DFT results

As measured, RbCu2TaSe4 (Ama2) has a volume of 26.66 Å³/atom (diffraction). According to r2SCAN+rVV10, tetragonal RbCu₂TaSe₄ in I4̄m2, no. 119 has a V/N of 28.8 Å³/atom.
According to r2SCAN+rVV10, rhombohedral BiCuInSe₄ in R3m, no. 160 has a V/N of 24.8 Å³/atom.
According to r²SCAN, Ti3Nb3Sn2 in Pmm2 has a V/N of 18.4 Å³/atom.
According to r²SCAN, monoclinic Ir₂Sn₂SeS in Pc, no. 7 (2 + 2 superlattice) has a V/N of 19.6 Å³/atom.
According to PET-OMat-S (machine-learned potential), tetragonal CaVMnP₂ in I4̄m2, no. 119 has a V/N of 16.8 Å³/atom.
According to r²SCAN, orthorhombic CaPdP in Pmc2₁, no. 26 has a V/N of 19.8 Å³/atom.
According to GGA-PBEsol, orthorhombic Sc₂SbBi in Pbcm, no. 57 has a V/N of 25.9 Å³/atom.
According to r²SCAN, tetragonal SrFe₆Sb in P4/nmm, no. 129 has a V/N of 18.4 Å³/atom.